Calculated properties

Formula & Symmetry & System & Functional & Remark & Result & experiment \\
\hline
molybdenum boride Mo2B3 & Cmcm & (110) face, Mo termination above Mo and B & DFT (r2SCAN) & - & vacuum work function 4.41 eV & - \\
SrCaZnP2 & Cmc21 & - & DFT (r2SCAN) & - & √⟨u²⟩ per Cartesian component for Sr at 0 K 0.045 angstrom; √⟨u²⟩ per Cartesian component for Ca at 0 K 0.050 angstrom; √⟨u²⟩ per Cartesian component for Zn at 0 K 0.048 angstrom; √⟨u²⟩ per Cartesian component for P at 0 K 0.051 angstrom & - \\
zinc tantalum oxide Zn2Ta2O7 & C2/c & - & hybrid DFT (HSE06) & - & calculated energy band gap 5.44 eV & - \\
Ga2GeTe & I-42d & - & r²SCANh & - & net magnetization 0.00 μB/atom & - \\
Ti3Pt2NiGa3 intermetallic & P-62m & - & DFT (PBEsol) & - & density of states within about 0.2 eV of the Fermi energy 0.637 states/eV per atom & - \\
ZrTa2C3 & I4/mmm & -2.4% uniaxial strain along [100] & optB88-vdW & - & calculated energy band gap 0.00 eV & - \\
PtTe2 monolayer supported on 1T-TaS2 & - & - & r²SCAN+rVV10 & - & work per unit area to rigidly separate the interface 0.328 J m⁻²; interfacial spacing 3.31 angstrom; WF of the contact 5.21 eV; vacuum-level shift ΔE_vac upon sheet adsorption -0.445 eV & - \\
iron niobium oxide FeNb2O6 & P21/c & - & r²SCAN+U & - & V/N 12.3 Å³ per atom & FeNb2O6 (Pbcn): volume 11.43 Å³/atom (diffraction) \\
cobalt palladium nickel arsenide CoPd2Ni3As3 & Amm2 & - & DFT (r2SCAN) & - & D_calc 9.451 g cm⁻³; average distance from each atom to its closest neighbor 2.363 angstrom; lattice parameter a 3.564 angstrom; lattice parameter b 10.49 angstrom; unit-cell parameter c 6.319 angstrom; average bond length from Co to its 11 closest atoms 2.668 angstrom & - \\
film of tetragonal YSi2(001) on CaS(100), coincidence cell 2 & - & - & r²SCAN+rVV10 & this method failed a lab check: work of separation & ideal work of separation (W_sep) 0.525 J m⁻² & - \\
ZnSc2VO6 & P1 & - & r²SCAN+U & - & absolute difference between majority- and minority-spin VBM energies 1.42 eV; width of the fully spin-polarized energy window above the CBM 0.69 eV & - \\
diamond-cubic Ge & Fd-3m & Sr on Ge's site, in the growth that favours it most & r²SCAN with HSE06 band edges & further charges may be stable & E_form at the VBM (q = -1) 3.88 eV; E_form at the VBM (q = -2) 4.76 eV & - \\
potassium platinum selenide KPt2Se3 & R-3m & temperature: 600 K & r²SCAN+rVV10 & - & a-axis κ_ph within one 100 nm crystallite 1.6 W/mK; phonon thermal conductivity in the b direction inside one 100 nm grain 1.6 W/mK; lattice thermal conductivity along the c axis within a single 100 nm grain 0.38 W/mK & - \\
silver arsenide Ag4As & I4/m & - & DFT (r2SCAN) & - & NN Ag–As separation 2.90 angstrom & - \\
ReO2F3 & P21/c & electrons & HSE06 + spin-orbit coupling & The electrons are so heavy that they may hop rather than move in bands, which the calculation assumes & Seebeck coefficient (1e+18 cm⁻³ doping, 600 K) -839 μV K⁻¹; Seebeck coefficient (1e+19 cm⁻³ doping, 600 K) -640 μV K⁻¹; Seebeck coefficient (1e+20 cm⁻³ doping, 600 K) -442 μV K⁻¹; Seebeck coefficient (1e+21 cm⁻³ doping, 600 K) -242 μV K⁻¹ & - \\
β-SnS & - & CB electrons & HSE06 + spin-orbit coupling & - & highest power factor normalised by the relaxation time at room temperature 11 ×10¹⁰ W/(m K² s); highest power factor normalised by the relaxation time at 600 K 41 ×10¹⁰ W/(m K² s); highest power factor normalised by the relaxation time at 900 K 82 ×10¹⁰ W/(m K² s) & - \\
CuGaI2Br2 & C2 & - & r²SCAN+rVV10 & - & iodine 5p band centre (filled states only, valence band top at zero) -2.59 eV; n(Br 4p) per atom summed over filled states 5.3; bromine 4p band centre (filled states only, valence band top at zero) -3.27 eV & - \\
Fe3Co intermetallic & Cmmm & - & DFT (r2SCAN) & - & logarithmic derivative of the magnetic moment with respect to volume 0.54; bulk modulus 185 GPa & - \\
cesium sodium titanium oxide CsNaTiO3 & Cmcm & temperature: 600 K & DFT (r2SCAN) & - & v_median of heat carriers along the axis of largest κ 3.6 km/s; median lifetime of the phonons responsible for heat conduction along the easiest heat-flow direction 0.73 ps & - \\
KSr5Ti4V2N12 & P4mm & - & DFT (PBEsol) & - & formation enthalpy -1.32 eV/atom & - \\
strontium calcium telluride SrCa2Te3 & Immm & (001) face, 20.4 Å thick layer & HSE12+SOC & - & calculated direct band gap 2.215 eV & - \\
yttrium gold telluride YAuTe2 & Amm2 & - & r²SCAN+rVV10 & - & real dielectric function ε_1(633 nm) 4.6; ε_2 at 633 nm 11 & - \\
CdZn4Se4S & I-4 & - & hybrid DFT (HSE06) & - & calculated energy band gap 2.26 eV & - \\
Ca3BiO3Cl3 & Pnma & - & DFT (r2SCAN) & - & ion-clamped dielectric constant 3.42; ionic dielectric constant ε_ion 13.8; optical index n 1.85; linear birefringence 0.036; sub-gap reflectivity R 0.089; electronic contribution to the polarizability 21.2 Å³ per formula unit & - \\
ramsdellite TiO2 & Pnma & (100) surface, 9.4 Å film & MS2 & - & E_vac − E_CBM 4.97 eV & TiO2 (rutile, P42/mnm): surface electron affinity 3.9 eV (approximate) \\
iridium palladium germanide IrPdGe & P-62m & - & DFT (PBEsol) & - & formation enthalpy -0.27 eV/atom & - \\
lithium bismuth copper oxide LiBiCuO3 & P-1 & - & hybrid DFT (HSE06) & - & calculated energy band gap 2.88 eV & - \\
Ti2PdPt2 intermetallic & P4/mbm & - & DFT (r2SCAN) & - & dip position in the reflection spectrum 460 nm; reflectivity at the bottom of the spectral dip 48 % & - \\
Ti0.5Fe0.5Pt3 & Pm-3m & random substitutional alloy & DFT (r2SCAN) & - & formation enthalpy -0.63 eV/atom & - \\
MoSeI & F-43m & - & DFT (r2SCAN) & - & formation enthalpy -0.59 eV/atom & - \\
lanthanum titanium oxide La2Ti4O11 & C2/c & temperature: 300 K & DFT (r2SCAN) & - & median mean free path of heat carriers 22 nm; κ-weighted median phonon speed 3.2 km/s; median phonon lifetime (heat-carrying modes) 7.6 ps & - \\
strontium gallium iridium oxide Sr3GaIrO7 & Cm & - & DFT (r2SCAN) & - & density of states at the Fermi level 0.28 per eV per atom & - \\